Computed values

When WP12O24 (C2/m, monoclinic) is calculated with HSE06, the theoretical Eg is 4.3 eV.
When Ir4MgZnAl2 (I4/mmm, tetragonal) is calculated with WC, the theoretical Eg is 0.0 eV.
When RbLiPbCl4 (P2_1/m, monoclinic) is calculated with r²SCAN+rVV10, the theoretical Eg is 4.4 eV.
We ran HSE06 on NaAgF2 (P63/mmc) and found that its theoretical Eg is 3.5 eV.
When K2U2Se5 (Cmce, orthorhombic) is calculated with r²SCAN+rVV10, the theoretical Eg is 0.5 eV.
We ran r2SCAN on Ca2GaVO6 (P21/c) and found that its theoretical Eg is 2.2 eV.
When the (100) Au4CuGa surface (Cmmm, orthorhombic) (8.3 Å thin film) is calculated with HSE06, the theoretical Eg is 0.0 eV.
We ran HSE06 on BeSnAsP (I212121) and found that its theoretical Eg is 1.4 eV.
We ran HSE06 on Cd(OH)Cl (P6_3mc, hexagonal) and found that its theoretical Eg is 4.1 eV.
We ran HSE06 on BaSiP2O8 (C2/m, monoclinic) (at p = 6 GPa) and found that its theoretical Eg is 7.7 eV.
When In3YSb2Te6 (Cm, monoclinic) is calculated with HSE06, the theoretical Eg is 0.9 eV.
When Nb3Sb (Pm-3n) is calculated with MS2, the theoretical Eg is 0.0 eV. When it is measured, the band gap is 0 eV (a metal, no gap).
When CsNa2InBr6 (R3) is calculated with HSE06, the theoretical Eg is 3.8 eV.
We ran HSE06 on NaInSnF6 (P312, trigonal) and found that its theoretical Eg is 3.8 eV.
We ran HSE06 on a substitutionally disordered alloy of Mg0.75Zn0.25WO4 (P2/c, monoclinic) and found that its theoretical Eg is 4.7 eV.
We ran HSE06 on Nb2Mo2O11 (Cm, monoclinic) and found that its theoretical Eg is 2.9 eV.